DFT results

a hybrid's calculation of manganese's light (HSE06 ΔSCF on r²SCAN+U's structure, scaled to measurement) gives trigonal MgZnS2 [P3m1, trigonal] a Mn²⁺ emission energy of 1.9 eV.

a hybrid's calculation of manganese's light (HSE06 ΔSCF on r²SCAN+U's structure, scaled to measurement) gives orthorhombic Tl2CaCdF6 [Pmma, orthorhombic] a Mn²⁺ emission energy of 2.26 eV.

a hybrid's calculation of manganese's light (HSE06 ΔSCF on r²SCAN+U's structure, scaled to measurement) gives tetragonal CaLu2O4 [P4122, tetragonal] a Mn²⁺ emission energy of 1.96 eV.

a hybrid's calculation of manganese's light (HSE06 ΔSCF on r²SCAN+U's structure, scaled to measurement) predicts that orthorhombic SrZnO2 [Pnma, orthorhombic] has a Mn²⁺ emission energy of 2.141 eV.

a hybrid's calculation of manganese's light (HSE06 ΔSCF on r²SCAN+U's structure, scaled to measurement) predicts that Mg2Cd3Se5 [I-4m2] has a Mn²⁺ emission energy of 2.182 eV.

a hybrid's calculation of manganese's light (HSE06 ΔSCF on r²SCAN+U's structure, scaled to measurement) gives tetragonal SrIF [P4/nmm, tetragonal] a Mn²⁺ emission energy of 2.02 eV.

a hybrid's calculation of manganese's light (HSE06 ΔSCF on r²SCAN+U's structure, scaled to measurement) predicts that cubic SrHfF6 [Fm-3m, cubic] has a Mn²⁺ emission energy of 2.49 eV.

a hybrid's calculation of manganese's light (HSE06 ΔSCF on r²SCAN+U's structure, scaled to measurement) predicts that CdBe2Se3 [Fdd2] has a Mn²⁺ emission energy of 2.084 eV.

a hybrid's calculation of manganese's light (HSE06 ΔSCF on r²SCAN+U's structure, scaled to measurement) gives rhombohedral Ba2Mg(BO3)2 [R-3m, rhombohedral] a Mn²⁺ emission energy of 2.02 eV.